formula, space group, case, experimental value, method, remark, result
rhombohedral LuVB2O6, "R-3, No. 148", "double counting: following, kelvin: 600", -, r2SCAN+DMFT at 600 K, -, "magnetic ions' share of the states at the poorer edge of the gap by DMFT, taken as 0 if there is no gap or a wide band sets it 89 %"
orthorhombic calcium zirconium oxide (Ca2ZrO4), "Pbam, No. 55", "oxygen vacancy diffusion, ion charge: -2, path: the easiest", -, r2SCAN on a learned potential's paths, -, migration barrier 1.00 eV
tetragonal CuAgFrPo2, "I-4m2, No. 119", -, -, PET-MAD-S 1.6 (machine-learned potential), doubtful: it relaxed to a cell whose proportions differ from the given one's by over 8%, shear modulus (Hill average) 14.74 GPa; Young's modulus (Hill average) 37.53 GPa; elastic constant C11 47.43 GPa; elastic constant C12 11.85 GPa; elastic constant C13 21.94 GPa; elastic constant C33 41.71 GPa
K2TbYSe4, P2/m, -, -, r2SCAN+rVV10, -, field gradient Vzz (Y) 1.06 ×10²¹ V/m²; field gradient's asymmetry (Y) 0.03
triclinic N8H22P6O18, "P-1, No. 2", -, -, r2SCAN+rVV10, -, "electrons per atom (filled shells, H 1s) 0.4; band centre from the valence band top (filled shells, H 1s) -6.94 eV"
monoclinic Pb3B2O6, "C2/m, No. 12", -, -, r2SCAN+rVV10, -, "electrons per atom (filled shells, O 2p) 4.9; band centre from the valence band top (filled shells, O 2p) -3.03 eV"
tetragonal magnesium cadmium mercury selenide (Mg2CdHgSe4), "I-42m, No. 121", -, -, BEEF-vdW, -, shear modulus (Hill average) 14.59 GPa; Young's modulus (Hill average) 39.19 GPa; elastic constant C11 53.92 GPa; elastic constant C12 36.53 GPa
tetragonal lithium strontium cobalt oxide (Li2SrCoO4), "I-42m, No. 121", -, -, r2SCAN+U, -, site moments (Co) 3.02 μB; site moments (O) 0.36 μB
EuSbO2I, Cmcm, 121Sb Mössbauer spectrum, -, r2SCAN, -, isomer shift against InSb (Sb) -4.36 mm/s; quadrupole coupling (Sb) 11.15 mm/s; field gradient Vzz (Sb) -25.4 ×10²¹ V/m²; field gradient's asymmetry (Sb) 0.19
monoclinic Co3OsGa intermetallic, "Cm, No. 8", -, -, optPBE-vdW, -, density of states within about 0.4 eV of the Fermi level 1.284 states/eV per atom; spin polarisation near the Fermi level -7.73 %; largest spin moment on one atom 0.483 μB; energy of mixing from Os4Ga and Co4Ga in the I4/m structure 15.47 meV/atom
hexagonal yttrium magnesium nitride (Y2MgN), "P6_3/mmc, No. 194", -, -, r2SCAN, -, formation energy -0.9 eV/atom
Fr2LiSmI6, Fm-3m, -, -, r2SCAN+rVV10 shifted to the HSE06 gap, -, onset of direct absorption at 10 per μm 4.29 eV; direct absorption at 589 nm 0.00 per μm; efficiency of an ideal solar cell 0.5 μm thick by direct absorption 0.0 %
monoclinic Ba2RhZn intermetallic, "P2_1/m, No. 11", -, -, r2SCAN, -, resistivity times mean free path along worst axis 42.4 ×10⁻¹⁶ Ω m²
monoclinic potassium actinium neptunium sulfide (K2Ac2NpS6), "C2/m, No. 12", -, -, r2SCAN+rVV10, -, magnetisation 0.10 T
NiSb on AlGaN2(0001), -, -, -, r2SCAN, -, interface energy 1.56 J/m²
orthorhombic bismuth magnesium oxide (BiMgO3), "Pnma, No. 62", -, -, r2SCAN, -, states at Fermi level with spin-orbit coupling 0.24 per eV per atom
tetragonal Ni5SiAs, "P4/mmm, No. 123", "ε_[001] = -0.5%, uniaxial", -, HSE06, without LO-TO splitting, highest zone-center phonon frequency 326 cm-1
trigonal PbSiTeO6, "P312, No. 149", -, -, HSE06, -, formation energy -1.6 eV/atom
rhombohedral ordered In0.5Ga2.5As2, "R3m, No. 160", -, -, r2SCAN+rVV10, -, interband ε2 (3 eV) 13; interband ε2 (5 eV) 13
"AlAsSb (Sb fraction 0.75)/AlSb heterojunction, (001) orientation, at the in-plane lattice constant of AlAs0.25Sb0.75", -, -, -, HSE06+SOC, -, electron barrier from the first layer into the second 0.0687 eV; hole barrier from the first layer into the second -0.198 eV; computed first layer's gap 1.47 eV; computed second layer's gap 1.34 eV
orthorhombic thulium copper sulfide (TmCuS2), "Pnma, No. 62", -, -, r2SCAN, 4f levels left out, energy above hull 0.0 meV/atom; density 6.17 g/cm³
tetragonal Zn5OSe4, "I-4m2, No. 119", -, -, r2SCAN, -, formation energy -0.9 eV/atom
hexagonal LaZrAu2Ga2 intermetallic, "P-6m2, No. 187", -, -, r2SCAN, -, density 10 g/cm³
triclinic Cd4Te4O14, "P-1, No. 2", -, volume = 13.46 Å³/atom (diffraction), r2SCAN, -, volume 14 Å³/atom
Sr-Zr-O glass (cation ratio Sr:Zr = 50:50), -, -, -, r2SCAN+rVV10, a learned potential made the glass, Cahill-Pohl minimum thermal conductivity at 300 K 0.82 W/(m K); Cahill-Pohl minimum thermal conductivity at high temperature 0.90 W/(m K); longitudinal speed of sound 4.94 km/s; transverse speed of sound 2.55 km/s
hexagonal LaRu intermetallic, "P6_3/mmc, No. 194", -, -, r2SCAN, -, shear modulus 23.1 GPa; Young's modulus 63.7 GPa; Poisson ratio 0.38; density 7.82 g/cm³; hydrostatic bulk modulus 86.5 GPa; universal anisotropy index 2.0
1T-TiTe2, P-3m1, "Bi substituting for Te, 1 in 18", -, r2SCAN+rVV10, -, density of states within about 0.4 eV of the Fermi level 0.465 states/eV per atom
Cr3C2(001) (Pnma)/AlInN2(100) (Pmc2_1) [wurtzite (11-20)] junction, -, -, -, r2SCAN+rVV10, this method failed a lab check: work of separation, work of separation 3.01 J/m²
alpha-As2Te3, C2/m, "Sb on Te's site, site 4i at 0.28 0 0.34, in the growth that favours it most", -, r2SCAN+rVV10 with HSE06 band edges, further charges may be stable, formation energy with Fermi level in mid gap 0.78 eV
orthorhombic La4SiSbN, "Cmcm, No. 63", -, -, r2SCAN+rVV10, "metallic, and in good metals electrons carry most of the heat", bulk over shear modulus 2.43; longitudinal sound speed 4.14 km/s; transverse sound speed 2.13 km/s; mean sound speed 2.39 km/s; Debye temperature 233 K; minimum lattice thermal conductivity 0.50 W/(m K)
CePt4In, F-43m, -, -, r2SCAN, -, unscreened plasma energy of free electrons 2.73 eV; lowest plasmon 12.40 eV; sunlight absorbed by an opaque piece 42 %; daylight through a 10 nm film 17 %; mean interband ε2 from 800 to 2500 nm 48
tetragonal copper iron titanium selenide (Cu6FeTiSe8), "P-42m, No. 111", -, -, r2SCAN+SOC, -, magnetic anisotropy constant 0.12 MJ/m³; magnetic anisotropy energy 0.26 meV per magnetic atom; spin magnetisation 0.07 T